| Compound | Space group | System | Method | Remark | Result | measured |
|---|---|---|---|---|---|---|
| Mn3TlO6 | C2/m, no. 12 | - | DFT-HSE06 | - | calculated bandgap 1.88 eV | - |
| WInO3 | Pm-3m, no. 221 | wavelength: 633, thickness: 10 | PBEsol, for the best-conducting or the mean polarisation | above a zero of ε1 at 1.56 eV that is too damped to count | first plasmon energy Ep (best-conducting or mean polarisation) 12.18 eV | - |
| Mn2FeSi | F-43m | transition: Curie | r²SCAN linear response, Monte Carlo | - | Curie temperature from linear-response exchange parameters 693 K | - |
| face-centered cubic Pd | - | +1.2% uniaxial strain along [001] | DFT-PBE | - | cell volume per atom 15.4 A^3/atom | unstrained Pd (Fm-3m): volume 14.71 Å³/atom (diffraction) |
| 1T-HfS2 | - | two-dimensional (2D) nanosheet, 1 layer | PET-OMAD-S+D3(BJ) (machine-learned potential) | - | energy of cleavage 0.65 J m-2 | - |
| Ti2LaNaO6 | R32, no. 155 | - | rev-vdW-DF2 | - | D_calc 5.08 g/cm3; energy above the lowest-energy combination of other phases 0 meV/atom | - |
| CaC2 | I4/mmm, no. 139 | +1.6% biaxial strain in the (100) plane | PET-OMAD-S (machine-learned potential) | - | minimum optical phonon frequency ω_min at the Γ point (imaginary modes negative) 218.8 1/cm | - |
| Ge2VO6 | P42/mnm | - | a study of an altermagnet's splitting in HSE06 (with r²SCAN+U's k-mesh correction) | from a coarse k-mesh | mean AM spin splitting at the HSE06 level 0.034 eV | - |
| CdInAlO4 | R3m | - | DFT-PBEsol | - | K0 162 GPa | - |
| Tl2SrCl4 | P4/mmm | - | r²SCAN+rVV10 | - | D_calc 5.48 g/cm3; cohesive energy 3.58 eV atom⁻¹ | - |
| GdAgNa2Br6 | C2, no. 5 | - | r²SCAN+rVV10 | the magnetic order is undecided | net spin moment 0.70 μB/atom | - |
| ZnCa | Pm-3m, no. 221 | - | DFT (LDA) | - | ΔHf -0.24 eV atom⁻¹ | - |